Calculated properties

* SrBe2PAs [I4mm]: PET-OMAD-S (machine-learned potential) entropy at 298.15 K 131.60 J/(mol K)
* ScAgTe2 [P-421m]: PET-OMAD-S (machine-learned potential) entropy at 298.15 K 170.68 J/(mol K)
* tetragonal CaMgSi (calcium magnesium silicide) [P4/nmm, no. 129]: DFT-PBEsol entropy at 298.15 K 84.96 J/(mol K)
* IrSb [P63/mmc]: PET-OMAD-S (machine-learned potential) entropy at 298.15 K 79.86 J/(mol K)
* NiIr2 [P-3m1]: DFT-PBEsol entropy at 298.15 K 102.36 J/(mol K)
* rhombohedral RbCl (rubidium chloride) [R3m, no. 160]: DFT-r2SCAN entropy at 298.15 K 94.10 J/(mol K); vs measured: RbCl (Fm-3m): standard entropy 95.9 J/(mol K) (298.15 K, evaluated compilation)
* tetragonal GeSiV [I4mm, no. 107]: PET-OMAD-S (machine-learned potential) entropy at 298.15 K 71.64 J/(mol K)
* rhombohedral AlCdPSe [R3m, no. 160]: DFT-r2SCAN entropy at 298.15 K 123.80 J/(mol K)
* hexagonal Ag<sub>2</sub>Al<sub>3</sub>La [P6/mmm, no. 191]: PET-OMAD-S (machine-learned potential) entropy at 298.15 K 216.06 J/(mol K)
* layered hexagonal MgMoN<sub>2</sub>: PET-OMAD-S (machine-learned potential) entropy at 298.15 K 48.48 J/(mol K)
* tetragonal ordered PtS<sub>0.5</sub>Se<sub>0.5</sub> [P-4m2, no. 115]: DFT-r2SCAN entropy at 298.15 K 62.78 J/(mol K)
* rhombohedral GaPSi [R3m, no. 160]: DFT-PBEsol entropy at 298.15 K 71.43 J/(mol K)
* rhombohedral Ba<sub>2</sub>FN [R-3m, no. 166]: DFT-PBEsol entropy at 298.15 K 156.68 J/(mol K)
* tetragonal AsLa<sub>2</sub>Te [P4/mmm, no. 123]: PET-OMAD-S (machine-learned potential) entropy at 298.15 K 178.96 J/(mol K)
* SrAuP [P-6m2]: DFT-r2SCAN entropy at 298.15 K 118.41 J/(mol K)
* alpha-quartz silica (SiO2), at 3 GPa: DFT-r2SCAN entropy at 298.15 K 39.93 J/(mol K); vs measured: SiO2 (alpha, P3121) at ambient pressure: standard entropy 41.84 J/(mol K) (298 K)
* trigonal CaMg<sub>2</sub>Sb<sub>2</sub> [P-3m1, no. 164], at 4 GPa: PET-OMAD-S (machine-learned potential) entropy at 298.15 K 168.20 J/(mol K)
* rhombohedral AsB<sub>2</sub>Sb [R3m, no. 160]: PET-OMAD-S (machine-learned potential) entropy at 298.15 K 76.56 J/(mol K)
* hcp Ba [P63/mmc]: PET-OMAD-S (machine-learned potential) entropy at 298.15 K 63.89 J/(mol K); vs measured: Ba (Im-3m): standard entropy 62.5 J/(mol K) (298.15 K, evaluated compilation)
* rhombohedral CaMgS<sub>2</sub> [R-3m, no. 166]: PET-OMAD-S (machine-learned potential) entropy at 298.15 K 107.92 J/(mol K)
* tetragonal BiOSe [I4/mmm, no. 139]: DFT-PBEsol entropy at 298.15 K 105.48 J/(mol K)
* hexagonal CuPSr [P-6m2, no. 187]: DFT-r2SCAN entropy at 298.15 K 99.00 J/(mol K)
* hexagonal close-packed lead (Pb), started as C2/m: DFT (LDA) entropy at 298.15 K 62.39 J/(mol K); vs measured: Pb (fcc, Fm-3m): standard entropy 64.8 J/(mol K) (298 K)
* rhombohedral COZr<sub>2</sub> [R-3m, no. 166]: DFT-PBEsol entropy at 298.15 K 79.68 J/(mol K)
* tetragonal Ag<sub>2</sub>BaSe<sub>2</sub> [I4/mmm, no. 139]: PET-OMAD-S (machine-learned potential) entropy at 298.15 K 242.70 J/(mol K)
* tetragonal InLuO<sub>8</sub>P<sub>2</sub> [I-4m2, no. 119]: DFT-PBEsol entropy at 298.15 K 201.5 J/(mol K), long-wavelength refractive index (mean over directions) 1.861, birefringence (extraordinary less ordinary index) 0.090
* SrS2 [I4/mcm]: PET-OMAD-S (machine-learned potential) entropy at 298.15 K 97.98 J/(mol K)
* δ1-molybdenum mononitride (MoN): DFT-PBEsol entropy at 298.15 K 37.32 J/(mol K)
* cinnabar-type HgSe [P3221]: PET-OMAD-S (machine-learned potential) entropy at 298.15 K 100.26 J/(mol K); vs measured: HgSe (α, zincblende, F-43m): standard entropy 100.7 J/(mol K) (298.15 K, third-law value, low-temperature heat capacity)
* trigonal Be<sub>2</sub>MgP<sub>2</sub> [P-3m1, no. 164]: DFT-PBEsol entropy at 298.15 K 92.75 J/(mol K)
* CuPt-ordered GaAs<sub>0.5</sub>Sb<sub>0.5</sub>: DFT-PBEsol entropy at 298.15 K 71.98 J/(mol K)
* tetragonal AgMgP [P4/nmm, no. 129]: DFT-r2SCAN entropy at 298.15 K 107.19 J/(mol K)